Computed values

DFT-r2SCAN predicts that MgRh3B [#221] has a reflectivity (450 nm) of 58 %, a reflectivity (550 nm) of 62 %, a reflectivity (633 nm) of 59 % and a reflectivity (650 nm) of 57 %.
r2SCAN+U gives AgCr(PO4)2 [#2] a principal EFG component V_zz at the P site of -2.37 ×10²¹ V/m² and a P-site field-gradient asymmetry parameter of 0.66.
optB88-vdW predicts that α-Fe2O3 has a lattice parameter a of 4.990 Å and a c-axis length of 13.789 Å. In the lab, it shows a = 5.033, c = 13.749 Å (rhombohedral).
r2SCAN, of the electrons alone, at long wavelengths predicts that KNbO2F2 [#40] has an optical anisotropy Δn of 0.436 and an index of refraction of 1.783.
HSEsol predicts that AlB2-type CrB2 [P6/mmm] (-1% biaxial strain in the (0001) plane) has a theoretical band gap of 0.0 eV. Experiment gives unstrained CrB2 (P6/mmm) a band gap of 0 eV (a metal, no gap).
PBEsol+DMFT gives CrPd14Te [#123] a long-time d-shell moment in the paramagnet (maximum over sites) of 4.406 Bohr magnetons and a maximum short-time (τ = 0) d-shell moment of 4.481 Bohr magnetons.
MACE-MPA-0 (machine-learned potential) predicts that Si6Sn2CGe3 [#42] has a mean atomic volume of 22 Å3/atom.
DFT-r2SCAN predicts that the (110) surface of Dy2ZrS5 [Pnma] (ending in S over 2 S) has a γ_surf of 0.8 J/m2.
r2SCAN + spin-orbit coupling predicts that n-type carriers in C5H12CuIN2S [#2] has a thermopower S with 1e+18 carriers/cm³ at 600 K of -717 μV K⁻¹, a thermopower S with 1e+19 carriers/cm³ at 600 K of -519 μV K⁻¹, a thermopower S with 1e+20 carriers/cm³ at 600 K of -321 μV K⁻¹ and a thermopower S with 1e+21 carriers/cm³ at 600 K of -130 μV K⁻¹.
r2SCAN+rVV10 gives Ca2HgN2 [#139] a magnetization M of 0.0 Bohr magnetons per atom.
DFT-r2SCAN gives VNi12Ge3 [#229] a bulk modulus K of 220 GPa.
r2SCAN+U predicts that SrNiF4 [#36] has a separation of the two highest valence bands in the VBM spin channel of 0.00 eV.